Calculated properties

Calculations on NdAlGe2O7 (#14) with r²SCAN yield a constant-volume heat capacity (Cv, 50 K) of 26 J/(mol K), a constant-volume heat capacity (Cv, 100 K) of 77 J/(mol K), a constant-volume heat capacity (Cv, 200 K) of 152 J/(mol K), a constant-volume heat capacity (Cv, 298 K) of 195 J/(mol K), a constant-volume heat capacity (Cv, 600 K) of 248 J/(mol K) and a constant-volume heat capacity (Cv, 1000 K) of 264 J/(mol K).
Calculations on Sc4RhGe8 (#25) with r²SCAN yield a ΔE_hull of 85 meV atom⁻¹, an atomisation energy per atom of 4.62 eV atom⁻¹, a density of states at the Fermi energy of 0.37 per eV per atom, a Sommerfeld constant without mass enhancement of 11.3 mJ/(mol K²) and a crystallographic density Dx of 6.06 g cm⁻³.
Calculations on TiWSe2Te2 (#187) (at the lattice parameters of NbWSe2Te2) with PBEsol+DMFT yield a Sommerfeld coefficient γ of 5.874 mJ/(mol K²).
Calculations on La2Ni3PdAs4 (#115) with r²SCAN yield an atomisation energy per atom of 4.69 eV atom⁻¹, a density of states at the Fermi energy of 0.38 per eV per atom, a Sommerfeld constant without mass enhancement of 9.0 mJ/(mol K²) and a crystallographic density Dx of 8.08 g cm⁻³.
Calculations on the (10-10) surface of V2W (P63/mmc) (4.2 Å film) with PBEsol+DMFT yield a Sommerfeld coefficient γ of 19.794 mJ/(mol K²).
With r²SCAN, we obtain for NaSrSn2 (Cmcm) a ΔE_hull of 17 meV atom⁻¹, an atomisation energy per atom of 2.87 eV atom⁻¹, a density of states at the Fermi energy of 0.28 per eV per atom, a Sommerfeld constant without mass enhancement of 2.68 mJ/(mol K²), a crystallographic density Dx of 4.46 g cm⁻³ and a spin-orbit-corrected formation energy per atom of -0.523 eV atom⁻¹.
With r²SCAN, we obtain for chromium tetraphosphide (CrP4) (#15) a ΔE_hull of 19 meV atom⁻¹, an atomisation energy per atom of 3.71 eV atom⁻¹, a density of states at the Fermi energy of 0.19 per eV per atom, a Sommerfeld constant without mass enhancement of 2.25 mJ/(mol K²) and a crystallographic density Dx of 3.73 g cm⁻³.
Calculations on SrAgZn2In (Imm2) with r²SCAN yield a ΔE_hull of 71 meV atom⁻¹, an atomisation energy per atom of 2.28 eV atom⁻¹, a density of states at the Fermi energy of 0.49 per eV per atom, a Sommerfeld constant without mass enhancement of 5.70 mJ/(mol K²) and a crystallographic density Dx of 6.46 g cm⁻³.
Calculations on BaCaNi (P21/m) (+2% uniaxial strain along [100]) with PBEsol+DMFT yield a Sommerfeld coefficient γ of 3.996 mJ/(mol K²).
Calculations on PbMn4S8 (R-3m) with r²SCAN yield a ΔE_hull of 41 meV atom⁻¹, an atomisation energy per atom of 3.80 eV atom⁻¹, a density of states at the Fermi energy of 0.44 per eV per atom, a Sommerfeld constant without mass enhancement of 13.5 mJ/(mol K²), a crystallographic density Dx of 3.94 g cm⁻³ and a spin-orbit-corrected formation energy per atom of -0.758 eV atom⁻¹.
Experimentally, Na2Si2O5 (amorphous) has a heat capacity of 37.61 cal/(mol K) (298.15 K, glass, analysed composition 1.0061Na2O-1.9937SiO2). Calculations on Na2Si2O5 (Pbcn) with r²SCAN yield a constant-volume heat capacity (Cv, 50 K) of 22.5 J/(mol K), a constant-volume heat capacity (Cv, 100 K) of 64.8 J/(mol K), a constant-volume heat capacity (Cv, 200 K) of 121.5 J/(mol K), a constant-volume heat capacity (Cv, 298 K) of 153.0 J/(mol K), a constant-volume heat capacity (Cv, 600 K) of 197.1 J/(mol K) and a constant-volume heat capacity (Cv, 1000 K) of 213.3 J/(mol K).
Calculations on Nd2Co2Al (#71) with PBEsol+DMFT yield a Sommerfeld coefficient γ of 10.885 mJ/(mol K²).
Calculations on amorphous Co79Hf16Ta5 with r²SCAN (remark: a learned potential made the glass) yield a phonon entropy at 300 K of 3.99 k_B per atom and a zero-point energy (ZPE) of 32.1 meV atom⁻¹.
With r²SCAN, we obtain for PtNb4S8 (#194) a ΔE_hull of 33 meV atom⁻¹, an atomisation energy per atom of 5.38 eV atom⁻¹, a density of states at the Fermi energy of 0.44 per eV per atom, a Sommerfeld constant without mass enhancement of 13.4 mJ/(mol K²), a crystallographic density Dx of 5.77 g cm⁻³ and a spin-orbit-corrected formation energy per atom of -1.141 eV atom⁻¹.
Calculations on Y4Co (#43) with r²SCAN yield a ΔE_hull of 69 meV atom⁻¹, an atomisation energy per atom of 4.22 eV atom⁻¹, a density of states at the Fermi energy of 0.93 per eV per atom, a Sommerfeld constant without mass enhancement of 11.00 mJ/(mol K²) and a crystallographic density Dx of 4.67 g cm⁻³.
With r2SCAN+rVV10, we obtain for Tl2PbCuCl6 (#107) a ΔE_hull of 69 meV atom⁻¹, an atomisation energy per atom of 3.09 eV atom⁻¹, a density of states at the Fermi energy of 0.15 per eV per atom, a Sommerfeld constant without mass enhancement of 3.6 mJ/(mol K²), a crystallographic density Dx of 5.50 g cm⁻³ and a spin-orbit-corrected formation energy per atom of -1.045 eV atom⁻¹.
With r²SCAN, we obtain for Mg14CuSb (P-6m2) a ΔE_hull of 91 meV atom⁻¹, an atomisation energy per atom of 1.91 eV atom⁻¹, a density of states at the Fermi energy of 0.39 per eV per atom, a Sommerfeld constant without mass enhancement of 14.7 mJ/(mol K²), a crystallographic density Dx of 2.53 g cm⁻³ and a spin-orbit-corrected formation energy per atom of -0.007 eV atom⁻¹.
Calculations on Sr2ZnAl2 (#71) with r²SCAN yield a ΔE_hull of 71 meV atom⁻¹, an atomisation energy per atom of 2.66 eV atom⁻¹, a density of states at the Fermi energy of 0.46 per eV per atom, a Sommerfeld constant without mass enhancement of 5.45 mJ/(mol K²) and a crystallographic density Dx of 3.62 g cm⁻³.
With r²SCAN, we obtain for TiNbPd6 (#123) a ΔE_hull of 74 meV atom⁻¹, an atomisation energy per atom of 4.94 eV atom⁻¹, a density of states at the Fermi energy of 0.77 per eV per atom, a Sommerfeld constant without mass enhancement of 14.40 mJ/(mol K²) and a crystallographic density Dx of 10.72 g cm⁻³.
With r²SCAN, we obtain for magnesium dioxide (MgO2) (#205) a directionally averaged linear coefficient of thermal expansion (CTE) at 300 K of 8.068 ppm/°C, an average Grüneisen parameter at 300 K of 1.131, a Cp(300 K) of 53.52 J/(mol K) and an entropy at 298.15 K of 40.89 J/(mol K).
With r²SCAN, we obtain for CaZrN2 (R-3m) an entropy at 298.15 K of 72.64 J/(mol K).
Calculations on LaAu2Al5 (Immm) with r²SCAN yield a ΔE_hull of 68 meV atom⁻¹, an atomisation energy per atom of 4.16 eV atom⁻¹, a density of states at the Fermi energy of 0.32 per eV per atom, a Sommerfeld constant without mass enhancement of 5.92 mJ/(mol K²), a crystallographic density Dx of 7.19 g cm⁻³ and a spin-orbit-corrected formation energy per atom of -0.591 eV atom⁻¹.
With r²SCAN, we obtain for PaGeSe (#139) a ΔE_hull of 0.0 meV atom⁻¹, an atomisation energy per atom of 5.41 eV atom⁻¹, a density of states at the Fermi energy of 0.79 per eV per atom, a Sommerfeld constant without mass enhancement of 5.55 mJ/(mol K²), a crystallographic density Dx of 9.57 g cm⁻³ and a spin-orbit-corrected formation energy per atom of -1.168 eV atom⁻¹.
With PBEsol+DMFT, we obtain for Ni3ZnSi2 (P6/mmm) a Sommerfeld coefficient γ of 8.514 mJ/(mol K²).
Calculations on Rb2PtNpO6 (#139) with r²SCAN yield a ΔE_hull of 91 meV atom⁻¹, an atomisation energy per atom of 4.85 eV atom⁻¹, a density of states at the Fermi energy of 0.23 per eV per atom, a Sommerfeld constant without mass enhancement of 5.3 mJ/(mol K²), a crystallographic density Dx of 6.88 g cm⁻³ and a spin-orbit-corrected formation energy per atom of -2.036 eV atom⁻¹.
As measured, LuPd3 (Pm-3m) has a Sommerfeld coefficient of 3.5 mJ/(mol K²) (from 2 to 8 K, by relaxation calorimetry, on a polycrystal). Calculations on LuPd3 (Pm-3m) with r²SCAN yield a ΔE_hull of 0.0 meV atom⁻¹, an atomisation energy per atom of 5.08 eV atom⁻¹, a density of states at the Fermi energy of 0.50 per eV per atom, a Sommerfeld constant without mass enhancement of 4.68 mJ/(mol K²) and a crystallographic density Dx of 12.36 g cm⁻³.
Calculations on Cs2Au2UTe4 (#12) with r2SCAN+rVV10 yield a ΔE_hull of 23 meV atom⁻¹, an atomisation energy per atom of 3.68 eV atom⁻¹, a density of states at the Fermi energy of 0.28 per eV per atom, a Sommerfeld constant without mass enhancement of 5.94 mJ/(mol K²), a crystallographic density Dx of 7.09 g cm⁻³ and a spin-orbit-corrected formation energy per atom of -0.877 eV atom⁻¹.
With r2SCAN, quasi-harmonic to first order, at constant pressure, with the electrons' part, if any, we obtain for LiEuSn (#187) a Cp(300 K) from r2SCAN of 73.5 J/(mol K).
With r²SCAN, we obtain for Sc2Pd3In2 (#166) a ΔE_hull of 66 meV atom⁻¹, an atomisation energy per atom of 4.38 eV atom⁻¹, a density of states at the Fermi energy of 0.34 per eV per atom, a Sommerfeld constant without mass enhancement of 5.60 mJ/(mol K²) and a crystallographic density Dx of 7.90 g cm⁻³.
With r²SCAN, we obtain for Sr3(BO3)As (#194) a constant-volume heat capacity (Cv, 50 K) of 45.6 J/(mol K), a constant-volume heat capacity (Cv, 100 K) of 98.4 J/(mol K), a constant-volume heat capacity (Cv, 200 K) of 138.4 J/(mol K), a constant-volume heat capacity (Cv, 298 K) of 156.8 J/(mol K), a constant-volume heat capacity (Cv, 600 K) of 181.6 J/(mol K) and a constant-volume heat capacity (Cv, 1000 K) of 192.0 J/(mol K).
With PBEsol+DMFT, we obtain for WPt2Ni (#47) a Sommerfeld coefficient γ of 8.120 mJ/(mol K²).
With PBEsol+DMFT, we obtain for V2InO6 (#12) a Sommerfeld coefficient γ of 20.187 mJ/(mol K²).